First-principles data

- HgRb$_{3}$F$_{5}$ (space group P4/mmm, #123): HSE computed smallest valence-to-conduction band separation at the same k-point 4.96 eV
- Pb$_{3}$Br$_{7}$ (space group C2/m, #12): HSE computed smallest valence-to-conduction band separation at the same k-point 3.04 eV
- BaCN$_{2}$ (space group Immm, #71): HSE computed smallest valence-to-conduction band separation at the same k-point 4.57 eV
- Ag2Se (space group Cmcm): HSE computed smallest valence-to-conduction band separation at the same k-point 1.46 eV, ρ$_{calc}$ 6.65 g/cc, energy above the convex hull of competing phases -50 meV per atom [measured: Ag2Se (P212121): band gap 0.15 eV; Ag2Se (naumannite, P212121): density 8.24 g/cm³ (calculated from X-ray cell)]
- Cd$_{2}$LaCsTe$_{4}$ (space group P3m1, #156): HSE computed smallest valence-to-conduction band separation at the same k-point 1.94 eV
- Nb$_{2}$SeI$_{5}$ (space group Cc, #9): r2SCAN+rVV10 computed smallest valence-to-conduction band separation at the same k-point 0.44 eV
- LiCoO2 (space group Pna21): HSE computed smallest valence-to-conduction band separation at the same k-point 2.93 eV
- Sb$_{2}$Se$_{2}$S (space group P2$_{1}$/m, #11): HSE computed smallest valence-to-conduction band separation at the same k-point 1.15 eV [measured: Sb2Se2S (alloy, Pnma): band gap 1.25 eV (nanostructure, optical absorption)]
- Nb$_{2}$ZrI$_{6}$ (space group P$\bar{1}$, #2): r2SCAN+D4 computed smallest valence-to-conduction band separation at the same k-point 0.75 eV
- K$_{4}$OBr$_{2}$ (space group C2/m, #12): HSE computed smallest valence-to-conduction band separation at the same k-point 2.95 eV
- Rb$_{2}$Br$_{3}$ClF$_{2}$ (space group P4mm, #99): HSE computed smallest valence-to-conduction band separation at the same k-point 3.05 eV
- KBiF4 (space group P21/m): HSE computed smallest valence-to-conduction band separation at the same k-point 6.52 eV